PBEsol, harmonic run on RbHClF [Pmn2₁] finished: ratio of the lowest phonon gap's upper edge to its lower (1 if there is no gap) by PBEsol = 2.21, zero-point energy by PBEsol = 82.7 meV per atom, vibrational entropy at 298 K by PBEsol = 145.2 J/(mol K)
PBEsol, harmonic, at constant volume run on LaCo₂NiB₂ [Cmmm] finished: harmonic heat capacity at 298 K by PBEsol = 126.0 J/(mol K)
DFT-PBEsol run on hcp magnesium metal (Mg) finished: lowest optical phonon at the zone centre (negative if imaginary) = 128.7 cm⁻¹, mean linear thermal expansion coefficient at 300 K = 22.93 10⁻⁶/K, thermal expansion coefficient across the c axis at 300 K = 21.91 10⁻⁶/K, thermal expansion coefficient along the c axis at 300 K = 24.96 10⁻⁶/K, mean Grüneisen parameter at 300 K = 1.490, heat capacity at constant pressure at 300 K = 24.48 J/(mol K) [expt.: linear thermal expansion coefficient 24.8 10⁻⁶/K (hexagonal), linear thermal expansion coefficient 27.1 10⁻⁶/K (in the basal plane, 293 K), linear thermal expansion coefficient 26 10⁻⁶/K (along c, 293 K), Grüneisen parameter 1.51 (hexagonal, 298 K), heat capacity 24.62 J/(mol K) (hcp, 293 K)]
PET-OMAD-S (machine-learned potential) run on Zn3CdSe4 [Cm] finished: mean linear thermal expansion coefficient at 300 K = 6.747 10⁻⁶/K, mean Grüneisen parameter at 300 K = 0.712, heat capacity at constant pressure at 300 K = 191.20 J/(mol K), entropy at 298.15 K = 308.56 J/(mol K)
PBEsol, harmonic, at constant volume run on SrIr₂Ge₂ [I4/mmm], element: Ge finished: harmonic heat capacity at 298 K by PBEsol = 118.0 J/(mol K)
r2SCAN, harmonic run on cubic rhenium(VI) oxide (ReO3) [Pm3̄m], at: M finished: ratio of the lowest phonon gap's upper edge to its lower (1 if there is no gap) by r2SCAN = 1.25, zero-point energy by r2SCAN = 77.7 meV per atom, vibrational entropy at 298 K by r2SCAN = 65.6 J/(mol K), lowest phonon at M (negative if imaginary) by r2SCAN = 48 cm⁻¹ [expt.: standard entropy 69.3 J/(mol K) (298 K)]
DFT-PBEsol run on Zn2SeTe [P-4m2] finished: lowest optical phonon at the zone centre (negative if imaginary) = 56.47 cm⁻¹, mean linear thermal expansion coefficient at 300 K = 7.829 10⁻⁶/K, mean Grüneisen parameter at 300 K = 0.838, heat capacity at constant pressure at 300 K = 96.08 J/(mol K), entropy at 298.15 K = 155.44 J/(mol K)
DFT-PBEsol run on Ti₂RuAl [P4/mmm] finished: lowest optical phonon at the zone centre (negative if imaginary) = 173.9 cm⁻¹, mean linear thermal expansion coefficient at 300 K = 10.25 10⁻⁶/K, mean Grüneisen parameter at 300 K = 1.893, heat capacity at constant pressure at 300 K = 94.80 J/(mol K), entropy at 298.15 K = 112.68 J/(mol K)
DFT-PBEsol run on full-Heusler LiRhGa₂ finished: lowest optical phonon at the zone centre (negative if imaginary) = 165.9 cm⁻¹, mean linear thermal expansion coefficient at 300 K = 14.70 10⁻⁶/K, mean Grüneisen parameter at 300 K = 1.921, heat capacity at constant pressure at 300 K = 93.88 J/(mol K), entropy at 298.15 K = 127.36 J/(mol K)
a learned potential, quasi-harmonic to first order, at constant pressure, on a structure that the potential relaxed and DFT didn't run on ZrC [Fm-3m] finished: heat capacity at constant pressure at 300 K by a learned potential = 37.4 J/(mol K) [expt.: heat capacity 37.8 J/(mol K) (B1)]
harmonic phonons (r2SCAN+U, with PBEsol+U's Born charges) run on Ni3MnO4 [R-3m] finished: mean phonon frequency by r2SCAN+U = 311 cm⁻¹, top of the phonon spectrum by r2SCAN+U = 559 cm⁻¹, zero-point energy by r2SCAN+U = 57.8 meV per atom, harmonic heat capacity at 298 K by r2SCAN+U = 163.2 J/(mol K)
DFT (LDA) run on rock-salt SnSe [Fm-3m] finished: mean linear thermal expansion coefficient at 300 K = 18.05 10⁻⁶/K, mean Grüneisen parameter at 300 K = 2.079, heat capacity at constant pressure at 300 K = 50.58 J/(mol K), entropy at 298.15 K = 91.72 J/(mol K) [expt.: SnSe (Pnma): heat capacity 51.76 J/(mol K) (298.15 K, differential scanning calorimetry), standard entropy 86.2 J/(mol K) (298 K)]
DFT-PBEsol run on table salt (NaCl) finished: mean linear thermal expansion coefficient at 300 K = 36.29 10⁻⁶/K, mean Grüneisen parameter at 300 K = 1.601, heat capacity at constant pressure at 300 K = 50.28 J/(mol K), entropy at 298.15 K = 71.34 J/(mol K) [expt.: linear thermal expansion coefficient 39.6 10⁻⁶/K, Grüneisen parameter 1.63 (298 K, from measured expansion, compressibility, heat capacity), heat capacity 12 cal/(mol K) (298 K), standard entropy 72.38 J/(mol K) (298 K)]
PBEsol, harmonic run on LaIrGe2 [Cmcm], element: Ge finished: ratio of the lowest phonon gap's upper edge to its lower (1 if there is no gap) by PBEsol = 1, zero-point energy by PBEsol = 25.8 meV per atom, vibrational entropy at 298 K by PBEsol = 153.6 J/(mol K), mean frequency of Ge's vibrations by PBEsol = 166 cm⁻¹, mean force constant of Ge by PBEsol = 136 N/m, root-mean-square displacement of Ge along one axis at 0 K by PBEsol = 0.0422 Å
a learned potential, quasi-harmonic to first order, at constant pressure, on a structure that the potential relaxed and DFT didn't run on La3Ni3Sb4 [I-43d] finished: heat capacity at constant pressure at 300 K by a learned potential = 247 J/(mol K)
r2SCAN+rVV10, harmonic run on Ti₂O₃(C₂O₄) [C2/m] finished: ratio of the lowest phonon gap's upper edge to its lower (1 if there is no gap) by r2SCAN = 1.34, zero-point energy by r2SCAN = 101.3 meV per atom, vibrational entropy at 298 K by r2SCAN = 169 J/(mol K)